Calculated properties

Compound	Space group	System	expt.	Theory	Remark	Volume [Å³/atom]
Ir2MoSi	No. 123	-	-	r2SCAN	-	13.8
Fr2DyAgCl6	No. 225	-	-	r2SCAN+rVV10	-	30.3
NbCu3	No. 221	-	-	r2SCAN	doubtful	13.9
YIn2Sn2	No. 63	-	-	r2SCAN	-	26.0
β-mercury(II) sulfide	No. 216	-0.75% biaxial strain in the (001) plane	unstrained HgS (F-43m): volume = 25.05 Å³/atom (diffraction)	HSE06	doubtful: the k-mesh, or the interpolation on it, may be too coarse	25.9
silver aluminium oxide	No. 156	-	AgAlO2 (P63/mmc): volume = 11.09 Å³/atom (diffraction)	HSE06	-	10.7
MgZnAl4O8	No. 166	-	-	r2SCAN	-	9.4
Li3Ag	No. 65	-	-	LDA	-	15.4
NaBa4Cd3	No. 123	-	-	r2SCAN	-	41.5
rock-salt titanium(II) oxide	-	-	volume = 9.89 Å³/atom (diffraction)	MS0	-	9.7
ZrRuSi	No. 189	-	volume = 15.78 Å³/atom (diffraction)	TM	-	15.7
TiW	Amm2	-	-	SevenNet-0 (machine-learned potential)	-	16.2
Na2CdGeS4	No. 121	-	-	r2SCAN	-	25.0
ScHfSi2	Amm2	-	-	r2SCAN	-	17.4
LaRhPtIn	No. 164	-	-	r2SCAN	-	21.5
schneiderhöhnite (Fe4As5O13)	-	-	volume = 13.43 Å³/atom (diffraction)	HISS	not the ground state	13.6